First-principles data

Q: What does r2SCAN+rVV10 give for LaZnNS (Cmc2_1, orthorhombic)?
A: The calculated minimum direct energy gap is 1.92 eV.

Q: What does r2SCANh give for MgBe3Se4 (I-42m, tetragonal)?
A: The calculated minimum direct energy gap is 3.68 eV, the density ρ is 3.96 g/cm3 and the signed distance to the hull of all other phases (positive above) is 55 meV atom⁻¹.

Q: What does r2SCAN+U+rVV10 give for Rb3Mn2F7 (I4/mmm, tetragonal)?
A: The calculated minimum direct energy gap is 4.10 eV.

Q: What does hybrid DFT (HSE06) give for BeBrCl (Cmmm, orthorhombic)?
A: The calculated minimum direct energy gap is 6.78 eV.

Q: What does hybrid DFT (HSE06) give for LiPF6 (P-31c)?
A: The calculated minimum direct energy gap is 10.82 eV.

Task: estimate the hybrid DFT (HSE06) result for NaBa3SnSb (Pmn2_1, orthorhombic).
Answer: calculated minimum direct energy gap 0.52 eV

Task: estimate the hybrid DFT (HSE06) result for Cs3AuO3 (C2/m, monoclinic).
Answer: calculated minimum direct energy gap 3.13 eV, density ρ 6.14 g/cm3 and signed distance to the hull of all other phases (positive above) 27 meV atom⁻¹

Task: estimate the hybrid DFT (HSE06) result for NbSe2Cl2 (C2/m).
Answer: calculated minimum direct energy gap 1.36 eV

In the lab, PbO (P4/nmm) shows a smallest direct gap of 2.84 eV (300 K, optical absorption).
Task: estimate the hybrid DFT (HSE06) result for PbO (Pmn2_1, orthorhombic).
Answer: calculated minimum direct energy gap 2.71 eV

Task: estimate the HSE06+D3 result for CuGaCl4 (P-42c, tetragonal).
Answer: calculated minimum direct energy gap 3.91 eV, density ρ 3.19 g/cm3 and signed distance to the hull of all other phases (positive above) -42 meV atom⁻¹

Q: What does r2SCAN+U give for β-NiO(OH) (C2/m, monoclinic)?
A: The calculated minimum direct energy gap is 0.80 eV.

Q: What does hybrid DFT (HSE06) give for RbAu(SeO4)2 (C2/m, monoclinic)?
A: The calculated minimum direct energy gap is 3.21 eV.

Task: estimate the hybrid DFT (HSE06) result for Cs2TaTlPo4 (I-42m).
Answer: calculated minimum direct energy gap 2.12 eV

Task: estimate the hybrid DFT (HSE06) result for NaP2N3F2 (Cm, monoclinic).
Answer: calculated minimum direct energy gap 6.75 eV, density ρ 2.38 g/cm3 and signed distance to the hull of all other phases (positive above) -29 meV atom⁻¹

Q: What does r2SCAN+rVV10 give for NaH2F2(BF4) (C2, monoclinic)?
A: The calculated minimum direct energy gap is 8.27 eV.

Q: What does hybrid DFT (HSE06) give for half-Heusler VRuSb (F-43m)?
A: The calculated minimum direct energy gap is 1.79 eV.

Task: estimate the hybrid DFT (HSE06) result for Al3CrO6 (R3, rhombohedral).
Answer: calculated minimum direct energy gap 5.66 eV

Q: What does hybrid DFT (HSE06) give for Ba2LaInO5 (Ima2, orthorhombic)?
A: The calculated minimum direct energy gap is 2.74 eV.

Task: estimate the hybrid DFT (HSE06) result for K2GeCl6 (P6_3mc, hexagonal).
Answer: calculated minimum direct energy gap 3.54 eV

Task: estimate the hybrid DFT (HSE06) result for Sc2CF2 (R-3m).
Answer: calculated minimum direct energy gap 2.33 eV

Task: estimate the hybrid DFT (HSE06) result for Cs5Pb2F9 (R32, rhombohedral).
Answer: calculated minimum direct energy gap 4.98 eV

Q: What does r2SCANh give for Hg2Si2O5 (C2, monoclinic)?
A: The calculated minimum direct energy gap is 4.35 eV, the density ρ is 5.73 g/cm3 and the signed distance to the hull of all other phases (positive above) is 38 meV atom⁻¹.

Q: What does hybrid DFT (HSE06) give for CsNa2BSe3 (Pmmn, orthorhombic)?
A: The calculated minimum direct energy gap is 2.95 eV.

Task: estimate the r2SCAN+U result for Lu2Mn3O6 (P-1).
Answer: calculated minimum direct energy gap 2.09 eV

Task: estimate the hybrid DFT (HSE06) result for CsAs4O6F (P6/mmm).
Answer: calculated minimum direct energy gap 4.91 eV

Q: What does DFT (r2SCAN) give for Pb(BH4)2 (P-3m1)?
A: The calculated minimum direct energy gap is 4.70 eV.